Formula  Symmetry  Case  expt.  Method  Calculated electronic band gap [eV]
fluorite-type SrCl<sub>2</sub>  -  -  band gap 7.5 eV (Cl K and L2)  GW (G₀W₀@LDA)  7.69
LiBiO<sub>2</sub>  Cc  -  -  r2SCAN+rVV10  2.47
Cs<sub>2</sub>LiInCl<sub>6</sub>  P4/mmm  +2.4% uniaxial strain along [110]  -  PBEsol  1.00
Li<sub>2</sub>CoO<sub>3</sub>  C2/m  -  -  r2SCAN  0.48
ZrSi<sub>5</sub>N<sub>8</sub>  Pm  -  -  PBE0@PBE  4.72
MnNiGe  F-43m  -  -  r2SCAN  0.00
LiInP2Se6  P-31c  -  -  HSE06  1.94
NaNi2TeO6  P1  -  -  r2SCAN+rVV10  0.65